Calculated properties

Nd2Ta2O7Cl2 in C2/m was studied in r²SCAN, where its Pugh's ductility index (B/G) equals 2.22, its longitudinal wave velocity equals 5.59 km/s, its transverse sound velocity equals 2.97 km/s, its v_m equals 3.31 km/s, its Debye temperature T_D equals 403 K and its κ_L,min equals 1.1 W/(m K).
HgGa4As4S in R3m was studied in r²SCAN, where its mass-specific isochoric heat capacity at 298 K equals 0.286 J g⁻¹ K⁻¹.
Within r2SCAN+rVV10 with HSE06 band edges, H in an interstitial position in MgHg2S3 in Cmc2_1 is found to have a (+/0) thermodynamic transition level above the valence band edge of 1.74 eV and a (+/0) thermodynamic transition level below the conduction band edge of 0.01 eV.
Na2Sb4O7 in C2/c was studied in HSE, where its theoretical band gap equals 4.0 eV.
A neutral S vacancy in Cd2ZnSe2S in Cmc2_1 (S-rich limit) was studied in r2SCAN+rVV10, where its unrelaxed E_form equals 4.15 eV and its change in total magnetization equals 0.0 μB.
GaNbO4 in P2/c was studied in r²SCAN, where its theoretical band gap equals 3.6 eV.
LiCoSbO4 in Imma was studied in r²SCAN (remark: without scattering by spins), where its lattice contribution to the thermal conductivity along a at 300 K (Boltzmann transport, r2SCAN functional) equals 9.74 W/(m K), its κ_L along b at 300 K (r2SCAN, phonon BTE) equals 16.08 W/(m K), its lattice thermal conductivity κ_L in the c direction at 300 K from the phonon BTE with the r2SCAN functional equals 9.70 W/(m K), its r2SCAN-BTE orientationally averaged lattice thermal conductivity at 300 K in the isotopically pure limit equals 11.93 W/(m K) and its lattice contribution to the thermal conductivity at 300 K, maximized over direction (Boltzmann equation, r2SCAN functional) equals 16.08 W/(m K).
Within HSE, Be2GeS4 in P-42m (temperature: 300, grain: 20) is found to have a BTE-calculated κ_latt in the direction of easiest heat flow at 300 K (DFT-HSE06) of 31.53 W/(m K), an orientation-averaged phonon thermal conductivity at 300 K excluding phonon-isotope scattering (BTE with the HSE06 hybrid functional) of 29.93 W/(m K), a τ_4ph⁻¹/τ_tot⁻¹ for heat-carrying phonons at T = 300 K (HSE06, Boltzmann equation) of 3.0 %, a HSE06 BTE mean free path Λ_50 at 50% thermal conductivity accumulation at 300 K of 115.1 nm, a lattice thermal conductivity κ_a at 300 K (Boltzmann transport, HSE06 hybrid functional) of 25.27 W/(m K) and a b-axis lattice thermal conductivity at 300 K (HSE06, phonon BTE) of 25.27 W/(m K).
CrSi4P4 in P1 was studied in r²SCAN (remark: metallic, and in good metals electrons carry most of the heat), where its Pugh's ductility index (B/G) equals 1.34, its longitudinal wave velocity equals 8.02 km/s, its transverse sound velocity equals 4.91 km/s, its v_m equals 5.42 km/s, its Debye temperature T_D equals 627 K and its κ_L,min equals 1.5 W/(m K).
Ta5Mn4Ni in P4/mmm ((001) biaxial strain, ε = +3%) was studied in r²SCAN, where its strain component in the direction normal to (001) equals -2.378 %.
Within r2SCAN+U, MnP4O12 in C2/c is found to have a NN P–O separation of 1.44 Å and a NN Mn–O separation of 1.88 Å.
Within r2SCAN+rVV10 shifted to the HSE06 gap, C10H12N6O4S2 in P-1 is found to have an energy at which direct absorption first reaches 1 per micrometre of 4.44 eV, a theoretical absorption onset energy minus bandgap of 0.01 eV, an energy at which direct absorption first reaches 10 per micrometre of 4.64 eV, a direct-transition absorption coefficient α(589 nm) of 0.00 per μm and a theoretical maximum power conversion efficiency of a 0.5 μm thick solar cell from direct absorption of 0.0 %.
Within r²SCAN, SrMg2FeH8 in P-3m1 (evaluated at temperature T = 300 K) is found to have a third-order force as a percentage of the second-order force for classical thermal displacements of 19, a % of heat-carrying phonon scattering from 4ph processes of 8 and a coherence contribution to lattice thermal conductivity in percent of 3.
Within r²SCAN, Sc3TiPt12 in P4/mmm is found to have a partial DOS of Sc 3d states at E_F per eV and Sc atom of 0.13, a partial DOS of Ti 3d states at E_F per eV and Ti atom of 0.19 and a partial DOS of Pt 5d states at E_F per eV and Pt atom of 0.67.
LiBa4AgC2O10 in I-42m was studied in r²SCAN, where its volume per atom equals 14 Å3/atom.
Fm-3m Ar(111) on P63/mmc WSe2(0001) was studied in r2SCAN+rVV10, where its work of interfacial separation equals 0.135 J/m2, its shortest nearest-neighbour distance across the interface equals 3.81 Å and its dipole potential step across the interface equals -0.0732 eV.
Within MACE-MPA-0 (machine-learned potential), CaCuAs in I4_1md is found to have a volume per atom of 21 Å3/atom.
Within r²SCAN, La2S3 in C2/m is found to have a volume per atom of 32 Å3/atom. When La2S3 (Pnma) is measured, the volume is 25.78 Å³/atom (diffraction).
Within HISS, a (100) slab of Sr2SnS3 in C2/c (film thickness 12.6 Å) is found to have a theoretical direct gap E_g,dir of 2.106 eV.
Within r²SCAN, YbGa in Pm-3m is found to have a total DOS at the Fermi energy calculated with SOC of 1.77 per eV per atom.
Within GGA-PBEsol, a Sn-on-Si substitution in ordered LaFeGe0.5Si0.5 in P4mm (1 in every 4 substituted) is found to have a ΔE_sub of 1.0 eV.
Within HSE, Cd2ScPd2 in C2/m is found to have a lowest q = 0 optical phonon frequency ν_opt (minus sign if imaginary) of 66.25 cm⁻¹.
C13H13Cl3CuN4O2 in P-1 was studied in r2SCAN+rVV10, where its number of 3d electrons per copper atom in filled states equals 9.3, its occupied Cu 3d band centre relative to the VBM equals -2.10 eV, its number of 2p electrons per carbon atom in filled states equals 2.6, its occupied C 2p band centre relative to the VBM equals -5.42 eV, its number of 2p electrons per oxygen atom in filled states equals 5.0 and its occupied O 2p band centre relative to the VBM equals -4.07 eV.
Sr3Au2Sb2 in C2/m was studied in r2SCAN+rVV10, where its plasma energy ħω_p equals 3.12 eV, its square root of the mean-square Fermi velocity equals 5.01 ×10⁵ m/s, its product of electrical resistivity ρ and carrier mean free path λ equals 29.8 ×10⁻¹⁶ Ω m², its minimum plasma frequency equals 1.48 eV, its ω_p,max equals 4.06 eV and its ρλ product along the best axis equals 18.0 ×10⁻¹⁶ Ω m².